DFT results

formula, symmetry, system, functional, remark, result, experiment
rock-salt NPm, -, -, r2SCAN meta-GGA, -, nearest-neighbour Pm–N distance 2.55 angstrom, -
ClNa, -, -, r2SCAN meta-GGA, -, unit-cell parameter a 5.586 angstrom; density 2.227 g/cm3; mean nearest-neighbor separation 2.793 angstrom; minimum first-shell coordination distance d_min of Cl 2.793 angstrom; distance from Cl to its farthest first-shell neighbor 2.793 angstrom, "a = 5.63 Å (X-ray diffraction), density = 2.163 g/cm³ (cubic, single crystal, 298 K)"
Nb3O10Pa, #191, -, r²SCAN+rVV10, -, enthalpy of formation -3.06 eV atom⁻¹, -
K2Na2O4Pb, #12, -, r2SCAN meta-GGA, -, softest optical mode frequency at q = 0 (negative if unstable) 93.59 cm-1, -
Fe2Ga3, P-3m1, -, r2SCAN meta-GGA, -, enthalpy of formation -0.10 eV atom⁻¹, -
YMn2O6, P-31m, -, r²SCAN+U, -, modulus of rigidity (G) 58.6 GPa; modulus of elasticity in tension 157 GPa; lateral contraction ratio ν 0.34; density 4.82 g/cm3; inverse volume compressibility 163 GPa; A^U 1.1, -
ordered Zr0.5Ti0.5Rh2Zn, #123, -, r2SCAN meta-GGA, -, n(Zr 4d) per atom summed over filled states 3.0; EF-referenced center of mass of the occupied Zr 4d partial DOS -3.29 eV; n(Ti 3d) per atom summed over filled states 2.7; EF-referenced center of mass of the occupied Ti 3d partial DOS -2.84 eV; n(Rh 4d) per atom summed over filled states 8.5; EF-referenced center of mass of the occupied Rh 4d partial DOS -3.03 eV, -
Ca3In2O18Se6, #167, -, r2SCAN meta-GGA, -, principal EFG component Vzz at the Ca site 1.41 ×10²¹ V/m²; EFG asymmetry parameter η at the Ca site 0.22; Ca NQCC (absolute value) 1.39 MHz; position of the highest-frequency peak in the calcium NQR spectrum 0.296 MHz; principal EFG component Vzz at the Se site -36.3 ×10²¹ V/m²; EFG asymmetry parameter η at the Se site 0.14, -
ordered AgGaTe0.5S1.5, #5, "Co atom occupying a Ga lattice site (Co_Ga), at the allowed chemical potentials that minimize its formation energy", r²SCAN with HSE06 band edges, -, formation energy with the Fermi level at midgap 0.56 eV, -
"non-crystalline Ge-Se-Sb-Te (29 at.% Se, 14 at.% Sb and 13 at.% Te, balance Ge)", -, -, r²SCAN+rVV10, a learned potential made the glass; its conductivities tend to be high, "κ_min (Cahill-Pohl, 300 K) 0.35 W/(m K); Cahill-Pohl minimum thermal conductivity at high temperature 0.36 W/(m K); longitudinal speed of sound 2.80 km/s; shear wave speed 1.56 km/s", -
PaN(100) (Fm-3m) with a Ta3Al2C(100) (P4132) overlayer, -, -, r²SCAN+rVV10, -, work of separation per unit area 3.11 J/m^2; shortest interatomic distance across the interface 2.18 angstrom; Φ(film) − Φ(substrate) 1.61 eV, -
CGe3Si4, #115, -, HSE12, -, softest optical mode frequency at q = 0 (negative if unstable) 91.79 cm-1, -
CdO6P2, #15, -, r2SCAN meta-GGA, -, mean Cd on-site force constant 150 N/m; mean P on-site force constant 1027 N/m; mean O on-site force constant 386 N/m, -
CaxSr1−xSnO3 (x = 0.125), #62, random mixed crystal, r2SCAN meta-GGA, -, alloy mixing energy E_mix 4.7 meV/atom; interaction parameter Ω 0.216 eV per shared site; density 6.27 g/cm3; (V − V_Vegard)/V_Vegard 0.1 %, -
Sb2SeS2, R-3m, -, r²SCAN+rVV10, -, Pugh ratio (K/G) 1.67; longitudinal sound velocity 3.57 km/s; transverse speed of sound 2.06 km/s; mean sound velocity vm 2.29 km/s; Debye temperature TD 232 K; minimum lattice thermal conductivity 0.50 W/(m K), -
RbNdP4O12, P21/c, -, HSE06 hybrid DFT, 4f levels left out, calculated smallest valence-to-conduction band separation at the same k-point 7.47 eV, -
MgPSe3, #148, -, r²SCAN+rVV10, -, volume 23.8 A^3/atom, volume = 23.91 Å³/atom (diffraction)
MoAsO4, P21/c, -, r²SCAN+DMFT on the frontier bands at 600 K, -, single-axis instantaneous local moment (frontier-band DMFT) 1 μB, -
MgS3Sr2, #164, -, r²SCAN shifted to the HSE06 gap, -, refractive index n (λ → ∞) 2.15; electronic contribution to the dielectric constant 4.63; refractive index at a wavelength of 589 nm 2.24; static electronic birefringence 0.003; birefringence value (Δn) at λ = 589 nm 0.005; Abbe number (νd) 19, -
MgSeTe2Zn2, #156, "+3.6% [0001] uniaxial strain, lateral dimensions fixed", r2SCAN meta-GGA, -, "E_strain 9.913 meV/atom; uniaxial stress (+ tensile, − compressive) 3.181 GPa", -
CaIn6Pt, #123, -, r2SCAN meta-GGA, -, N(EF) 0.31 per eV per atom, -
ordered Ta0.5Nb0.5WS4, #187, "neutral Ta vacancy defect (Vac_Ta), pure-element reservoirs, 48-atom supercell", rVV10, -, ΔEf 4.89 eV, -
ordered CaCeAlGe0.75Si0.25O6, #146, -, r²SCAN+U, -, density 5.79 g/cm3; formation energy with respect to competing phases 64 meV/atom, -
ordered HgSn0.5Si0.5P2, #82, -, r2SCAN meta-GGA, -, density 6.01 g/cm3; formation energy with respect to competing phases 16 meV/atom; E_coh per atom 2.86 eV atom⁻¹, -
Co2CrNi5, #55, -, r2SCAN meta-GGA, -, n(Cr 3d) per atom summed over filled states 5.1; EF-referenced center of mass of the occupied Cr 3d partial DOS -2.83 eV; n(Co 3d) per atom summed over filled states 7.7; EF-referenced center of mass of the occupied Co 3d partial DOS -3.05 eV; n(Ni 3d) per atom summed over filled states 8.8; EF-referenced center of mass of the occupied Ni 3d partial DOS -2.38 eV, -
FeGe2Zr6, #189, -, r2SCAN meta-GGA, -, principal EFG component Vzz at the Fe site 1.45 ×10²¹ V/m²; EFG asymmetry parameter η at the Fe site 0.00; principal EFG component Vzz at the Ge site 3.81 ×10²¹ V/m²; EFG asymmetry parameter η at the Ge site 0.00; Ge NQCC (absolute value) 18.1 MHz; position of the highest-frequency peak in the germanium NQR spectrum 3.01 MHz, -
GaHfPdPt, #216, -, r2SCAN meta-GGA, -, plasma frequency 5.05 eV; square root of the mean-square Fermi velocity 5.79 ×10⁵ m/s; product of electrical resistivity ρ and carrier mean free path λ 11.7 ×10⁻¹⁶ Ω m², -
CNTi2, #166, -, r2SCAN meta-GGA, -, bare intraband plasma frequency ħω_p 6.32 eV; minimum unscreened ħω_p over polarizations 6.14 eV; lowest plasmon energy 12.21 eV; solar absorptance at zero transmittance 47 %; light transmittance τv of a 10 nm layer 51 %; width of the energy range where the principal components of Re ε differ in sign 0.00 eV, -
LaOPZn, #129, -, HSE06 hybrid DFT, -, unit-cell parameter a 4.033 angstrom; unit-cell parameter c 8.954 angstrom; density 5.730 g/cm3; mean nearest-neighbor separation 2.425 angstrom; shortest nearest-neighbor distance 2.361 angstrom, "a = 4.04, c = 8.908 Å (powder)"
Ag2CdO4Si, #82, -, HSE06 with spin–orbit coupling, -, intrinsic Seebeck coefficient at 600 K -610 μV/K; intrinsic Seebeck coefficient at 900 K -453 μV/K, -
IrRh4V, #65, -, r2SCAN meta-GGA, -, enthalpy of formation -0.33 eV atom⁻¹, -
CuTi3, #123, -, GGA-PBEsol, -, softest optical mode frequency at q = 0 (negative if unstable) 142.5 cm-1, -